Calculated properties

Mg2GaBi (P4/mmm) was studied in r2SCAN, where its cell volume per atom equals 22.9 Å^3/atom. SrN₆ (Fddd, #70) was studied in PBEsol, where its cell volume per atom equals 14.7 Å^3/atom. Within r²SCAN+rVV10, Bi₂Ca₂RbCs (P4mm, #99) (at T = 600 K) is found to have a phonon frequency below which 50% of the heat is carried for a grain size of 100 nm of 34 cm-1 and a phonon frequency below which 90% of the heat is carried for a grain size of 100 nm of 175 cm-1. Within r²SCAN with spin–orbit coupling, hole transport in SnN₂S₂ (C2/m, #12) is found to have a S (600 K, doping 1e+18 cm⁻³) of 757 μV/K, a S (600 K, doping 1e+19 cm⁻³) of 559 μV/K, a S (600 K, doping 1e+20 cm⁻³) of 361 μV/K and a S (600 K, doping 1e+21 cm⁻³) of 164 μV/K. Within r²SCAN+rVV10, C2HN3PbS (Pbca) is found to have a CBM effective mass of 0.57 m_e. Ag₅Ca (F4̄3m, #216) was studied in r2SCAN, where its 450 nm reflectance equals 66 %, its 550 nm reflectance equals 74 %, its 633 nm reflectance equals 78 % and its 650 nm reflectance equals 79 %. Within rVV10, an ultrathin sheet of CdPbI₄ (C2/m, #12) (1-layer) is found to have a cleaving energy of 0.26 J m-2. As measured, Cu3P2O8 (P-1) has a volume of 10.82 Å³/atom (diffraction). Cu₃P₂O₈ (P2₁/c, #14) was studied in r²SCAN+U, where its cell volume per atom equals 10.5 Å^3/atom. LiAu₃ (P4/mmm, #123) was studied in BEEF-vdW (remark: doubtful), where its mean Fermi velocity ⟨v_F⟩ equals 10.04 10⁵ m/s. Within r²SCAN+U, CoMg₆O₈ (Fm3̄m, #225) is found to have an average partial charge on magnesium by Bader partitioning of 1.75 e, an average partial charge on cobalt by Bader partitioning of 1.63 e and an average partial charge on oxygen by Bader partitioning of -1.51 e. Within r2SCAN, GaCoMnTi (Pmmm, #47) is found to have an average partial charge on titanium by Bader partitioning of 1.25 e, an average partial charge on manganese by Bader partitioning of -0.13 e, an average partial charge on cobalt by Bader partitioning of -0.68 e and an average partial charge on gallium by Bader partitioning of -0.44 e. N on O's site next to Si on Hf's site in HfSiO4 (I41/amd) was studied in HSE06 (remark: N_O–Si_Hf(+5) may not be converged; N_O(+5) may not be converged; the host may rearrange around N_O(+5); the host may rearrange around Si_Hf(+2)), where its binding energy E_b (Fermi level at the valence band maximum, energy cost of separating the pair) equals 2.34 eV. Within r2SCAN, a La/ZnO(0001̄) Schottky contact is found to have a specific interfacial energy of -9.67 J m-2. Within G₀W₀@r²SCAN, with spin-orbit coupling where it matters, averaged at 300 K, over all directions, altaite (PbTe) is found to have a mean G₀W₀ electron effective mass of 0.052 m_e. Within r²SCAN with spin–orbit coupling, AgTeO₃ (P2₁/m, #11) is found to have an undoped electrical conductivity over relaxation time at 900 K of 0.00036 ×10¹⁸ per Ω m s. In experiments on C16H14CoN4O2S2 (P-1), the volume is 11.77 Å³/atom (293 K, diffraction). C₁₆H₁₄CoN₄O₂S₂ (P1̄, #2) was studied in r²SCAN+rVV10, where its cell volume per atom equals 10.7 Å^3/atom. PtNi₂Ta (I4̄m2, #119) was studied in r2SCAN, where its average partial charge on tantalum by Bader partitioning equals 1.56 e, its average partial charge on nickel by Bader partitioning equals -0.20 e and its average partial charge on platinum by Bader partitioning equals -1.15 e. Antisite S on the Hg sublattice in ZnHgS₂ (Pmn2₁, #31) (at the chemical potential limit most favorable to the defect) was studied in r²SCAN with HSE06 band edges (remark: further charges may be stable), where its energy of defect formation with the Fermi level at the gap centre equals 1.49 eV. Mn₂NbTa₃ (P4/mmm, #123) was studied in r2SCAN, where its Ta 5d contribution to N(E_F) in states per eV per Ta atom equals 0.31, its Nb 4d contribution to N(E_F) in states per eV per Nb atom equals 0.71 and its Mn 3d contribution to N(E_F) in states per eV per Mn atom equals 0.31. Within r²SCAN with HSE06 band edges, Ga at the Ti position in TiAg₂F₆ (P4₂/mnm, #136) (remark: further charges may be stable) is found to have a zero-phonon energy for electron capture at a centre of charge 0 of 2.46 eV, a d_FC (electron capture, initial charge state 0) of 1.03 eV, an average phonon energy for electron capture in charge state 0 of 49 meV, a lower-bound Huang-Rhys factor for capture of an electron by the defect with charge 0 of 21.2, a configuration-coordinate crossing-point barrier for electron capture by the 0 charge state of 0.50 eV and a free-to-bound emission peak (radiative electron capture, initial q = 0) of 1.43 eV. Within r²SCAN+rVV10, P6/mmm BaAg5(0001) on Imma BaAg2(011) is found to have a work of separation per unit area of 1.35 J m-2, a shortest nearest-neighbour distance across the interface of 2.69 Å and a contact potential difference Φ(BaAg₅) − Φ(BaAg₂) of 1.92 eV. When InBO3 (R-3c) is measured, the band gap is 5.4 eV (powder). InBO₃ (Pnma, #62) was studied in HSE06, where its calculated band-gap energy equals 4.55 eV. Within r²SCAN+SOC, In₂Ti₅Sb (I4/mmm, #139) is found to have a N(E) within ~0.4 eV of E_F of 0.846 states/eV per atom. Cs4MgS3 (P-1) was studied in r2SCAN, where its net spin moment equals 0.00 μB/atom.